First-principles data

At the r²SCAN level, La2YScS4 (P2/m) shows a formation energy relative to the convex hull of 31 meV per atom, an atomization energy per atom of 5.76 eV atom⁻¹, a density of states at the Fermi level of 0.46 per eV per atom, a γ_band of 8.72 mJ/(mol K²) and a volumetric mass density of 5.02 g cm⁻³. At the r²SCAN level, CaAu2Al4 (Pnma, #62) shows a formation energy relative to the convex hull of 22 meV per atom, an atomization energy per atom of 3.88 eV atom⁻¹, a density of states at the Fermi level of 0.27 per eV per atom, a γ_band of 4.55 mJ/(mol K²), a volumetric mass density of 6.96 g cm⁻³ and a formation enthalpy with spin-orbit coupling of -0.581 eV atom⁻¹. According to r²SCAN, cuspidine-type La4Ga2O9 has a vib. entropy (50 K) of 28 J/(mol K), a vib. entropy (100 K) of 102 J/(mol K), a vib. entropy (200 K) of 244 J/(mol K), a vib. entropy (298 K) of 357 J/(mol K), a vib. entropy (600 K) of 591 J/(mol K) and a vib. entropy (1000 K) of 776 J/(mol K). At the PBEsol+DMFT level, ruthenium monoaluminide (RuAl) (Pmmn, #59) shows an electronic heat capacity coefficient of 6.684 mJ/(mol K²). According to r²SCAN+rVV10, Sr3Bi2O (Cmcm, #63) has a formation energy relative to the convex hull of 42 meV per atom, an atomization energy per atom of 3.96 eV atom⁻¹, a density of states at the Fermi level of 0.15 per eV per atom, a γ_band of 2.04 mJ/(mol K²), a volumetric mass density of 6.32 g cm⁻³ and a formation enthalpy with spin-orbit coupling of -1.659 eV atom⁻¹. According to r²SCAN+rVV10, CrSnS2 (Cm, #8) has a formation energy relative to the convex hull of 59 meV per atom, an atomization energy per atom of 4.07 eV atom⁻¹, a density of states at the Fermi level of 0.26 per eV per atom, a γ_band of 2.48 mJ/(mol K²), a volumetric mass density of 4.84 g cm⁻³ and a formation enthalpy with spin-orbit coupling of -0.730 eV atom⁻¹. According to r²SCAN+rVV10, K2BiInI6 (R3, #146) has an isochoric molar heat capacity at 50 K of 181 J/(mol K), an isochoric molar heat capacity at 100 K of 228 J/(mol K), an isochoric molar heat capacity at 200 K of 244 J/(mol K), an isochoric molar heat capacity at 298 K of 247 J/(mol K), an isochoric molar heat capacity at 600 K of 249 J/(mol K) and an isochoric molar heat capacity at 1000 K of 249 J/(mol K). According to r²SCAN, ZnIn9Bi2 (P4/mmm, #123) has a formation energy relative to the convex hull of 84 meV per atom, an atomization energy per atom of 2.25 eV atom⁻¹, a density of states at the Fermi level of 0.45 per eV per atom, a γ_band of 12.8 mJ/(mol K²), a volumetric mass density of 7.83 g cm⁻³ and a formation enthalpy with spin-orbit coupling of 0.044 eV atom⁻¹. At the PBEsol+DMFT level, rutile ruthenia (RuO2) (shear strain of +6.75% between the [100] and [001] directions) shows an electronic heat capacity coefficient of 14.064 mJ/(mol K²). Experiment gives RuO2 (P42/mnm) a Sommerfeld coefficient of 5.13 mJ/(mol K²) (from 1.1 to 10 K, from the heat capacity, on a single crystal). According to r²SCAN+rVV10, AgIn2AsSe2 (I-4m2) has an isochoric molar heat capacity at 50 K of 64.8 J/(mol K), an isochoric molar heat capacity at 100 K of 109.2 J/(mol K), an isochoric molar heat capacity at 200 K of 136.8 J/(mol K), an isochoric molar heat capacity at 298 K of 143.4 J/(mol K), an isochoric molar heat capacity at 600 K of 148.2 J/(mol K) and an isochoric molar heat capacity at 1000 K of 148.8 J/(mol K). According to r²SCAN, Pd5SiBi (P4/mmm, #123) has a formation energy relative to the convex hull of 3 meV per atom, an atomization energy per atom of 4.38 eV atom⁻¹, a density of states at the Fermi level of 0.38 per eV per atom, a γ_band of 6.16 mJ/(mol K²), a volumetric mass density of 11.14 g cm⁻³ and a formation enthalpy with spin-orbit coupling of -0.426 eV atom⁻¹. At the r²SCAN level, La4Ir7Ge6 (Im-3m, #229) shows a formation energy relative to the convex hull of 77 meV per atom, an atomization energy per atom of 6.04 eV atom⁻¹, a density of states at the Fermi level of 0.43 per eV per atom, a γ_band of 17.3 mJ/(mol K²), a volumetric mass density of 12.15 g cm⁻³ and a formation enthalpy with spin-orbit coupling of -0.793 eV atom⁻¹. According to PBEsol+DMFT, CaRuAsF (P4/nmm, #129) has an electronic heat capacity coefficient of 2.560 mJ/(mol K²). At the PBEsol+DMFT level, rhombohedral divanadium trioxide (V2O3) (at p = 6 GPa) shows an electronic heat capacity coefficient of 68.65 mJ/(mol K²). At the r²SCAN level, Pb-alloyed CuAl2 (Pb site fraction 2/16 on the Al sublattice) (remark: it fails the test of stability) shows a ΔV/V on formation from the elements of -1.04 %, a formation enthalpy ΔHf of -0.0535 eV/atom and a ΔE vs. competing phases of 0.1074 eV/atom. At the r²SCAN level, MgPd6Au2 (C2/m, #12) shows a formation energy relative to the convex hull of 8 meV per atom, an atomization energy per atom of 3.96 eV atom⁻¹, a density of states at the Fermi level of 0.83 per eV per atom, a γ_band of 17.55 mJ/(mol K²), a volumetric mass density of 12.51 g cm⁻³ and a formation enthalpy with spin-orbit coupling of -0.283 eV atom⁻¹.